Experimental results

Experiment gives Gd3Sb5O12 (I-43m, 80 atoms per cell, diffraction) a cell volume of 1344 Å³.

Experiments find that Ti2AlN (hexagonal H phase, P63/mmc, 8 atoms per cell, 673 K) has a cell volume of 106.3 Å³.